C<sub>6</sub>H<sub>4</sub>MoN<sub>6</sub>O<sub>8</sub>Zn<sub>2</sub> (I-42m, #121) by r²SCAN+rVV10 -> energy above the convex hull 407 meV atom⁻¹, cohesive energy 4.84 eV per atom, calculated density 1.98 g cm⁻³
Sc<sub>3</sub>SiS<sub>2</sub> (Immm, #71) by r²SCAN -> a-axis resistivity at 300 K 18 μΩ·cm, 300 K resistivity in the b direction 16 μΩ·cm, c-axis resistivity at 300 K 18 μΩ·cm
α-MoO3 (Pnma), Sb on Mo's site by HSE06 -> zero-phonon transition energy for hole capture by the q = -1 defect 2.31 eV, Franck–Condon shift for hole capture at charge -1 1.08 eV, ⟨ħω⟩ (h⁺ capture, initial q = -1) 74 meV, Huang–Rhys factor (lower bound) for hole capture in the -1 charge state 14.6, classical nonradiative hole-trapping barrier (defect charge -1 before capture) 0.35 eV, emission peak energy for radiative hole capture in charge state -1 1.23 eV
La<sub>3</sub>AlO<sub>6</sub> (Cmc2<sub>1</sub>, #36) by HSE06 -> phonon thermal conductivity κ<sub>ph</sub> at 300 K in the best heat-conducting direction, calculated with HSE06 3.77 W/m-K
K<sub>4</sub>LiFeSi<sub>2</sub>O<sub>8</sub> (Pca2<sub>1</sub>, #29) by r²SCAN -> magnetization M 0.0 Bohr magnetons per atom
BiTcO<sub>5</sub> (P-1, #2) by HSE06 -> calculated smallest direct gap 2.61 eV
LaYIrGe2 (C2/m) by r²SCAN -> density of states at the Fermi level 0.51 per eV per atom
C<sub>2</sub>H<sub>3</sub>N<sub>3</sub>O<sub>5</sub>SZn<sub>2</sub> (Pnma, #62) by r²SCAN+rVV10 -> volume 11 Å3/atom; vs observed: volume 10.74 Å³/atom (90 K, diffraction)
CuAsSe (Pbcn, #60), at 300 K by r²SCAN -> ω at 50% κ<sub>ph</sub> accumulation (100 nm grains) 43 cm-1, ω at 90% κ<sub>ph</sub> accumulation (100 nm grains) 105 cm-1
ordered Pt<sub>3</sub>Si<sub>0.5</sub>Ge<sub>1.5</sub> (C2/m, #12), +0.8% uniaxial strain along [100] by r²SCAN -> lowest zone-center optical phonon frequency (negative if imaginary) 45.74 cm-1
ZnFeAs<sub>2</sub>O<sub>7</sub> (P2<sub>1</sub>/c, #14) by r²SCAN+U -> formation enthalpy -1.5 eV per atom
ZrTiNi (P4/nmm, #129) by SCAN -> calculated band gap 0.0 eV
CrNi15Zn4 (P4/mmm) by r²SCAN with spin–orbit coupling -> spin-only saturation magnetization μ₀M_s 0.21 T
Ta<sub>2</sub>NiRuSn<sub>2</sub> (I-42d, #122) by r²SCAN (remark: signs depend on the cell's orientation) -> piezoelectric matrix element d<sub>14</sub> (strain-charge form) 11.2 pC/N, piezoelectric matrix element d<sub>36</sub> (strain-charge form) 11.1 pC/N
VWCu<sub>2</sub> (Cmmm, #65) by PBEsol -> calculated band gap 0.0 eV
Sr<sub>3</sub>Fe<sub>2</sub>TeO<sub>9</sub> (P-3m1, #164) by r²SCAN+U shifted to the HSE06 gap -> refractive index in the long-wavelength limit 2.04, ε<sub>∞</sub> 4.17, refractive index n (λ = 589 nm) 2.11, zero-frequency electronic birefringence Δn(0) 0.015, Δn at 589 nm 0.020, Abbe number 22
3C-carborundum, antimony hopping between interstitial positions, q=+3 by RPA+ on HSE06's orbitals (remark: r2SCAN's barrier changed by -0.59 eV from the smaller supercell to the larger, so it may not be converged in the cell's size; In r2SCAN a form with the displaced host atom further from the guest, or the host further rearranged, lies up to 0.5 eV below the lowest compact form; this method missed its lab check) -> barrier to long-range migration in 3D 3.41 eV
RbV(SO4)2 (P-3) by HSE06 -> largest absolute integrated magnetization in any V atomic sphere 1.58 μ_B
CaYbAsCl (R3m, #160) by r²SCAN+rVV10 -> real part of the dielectric constant at a wavelength of 633 nm 6.4, imaginary part of the dielectric function at 633 nm 1.9
wurtzite ZnSe (P63mc) by r²SCAN -> one-dimensional √⟨u²⟩ for Zn at 0 K 4.8 pm, one-dimensional √⟨u²⟩ for Zn at 300 K 11.2 pm, one-dimensional √⟨u²⟩ for Se at 0 K 4.2 pm, one-dimensional √⟨u²⟩ for Se at 300 K 9.7 pm
Cs<sub>2</sub>LiYBi<sub>2</sub> (Ibam, #72) by r²SCAN+rVV10 -> effective mass of electrons 1.70 m₀
TiV<sub>2</sub>Mo<sub>3</sub>B<sub>4</sub> (Amm2, #38) by r²SCAN -> CIELAB lightness L* 79, a* 1, CIELAB b* 3, CIELAB chroma C* 3
Sr<sub>2</sub>CoPtN (P4/mmm, #123) by r²SCAN -> σ<sub>abs</sub>/V for a small spherical nanoparticle in water at λ = 400–700 nm 17 μm²/μm³, σ<sub>abs</sub>/V for a small spherical nanoparticle in water at λ = 700–1350 nm 5.2 μm²/μm³
Zr<sub>4</sub>AuCu (I422, #97) by r²SCAN -> lowest zone-center optical phonon frequency (negative if imaginary) 82.08 cm-1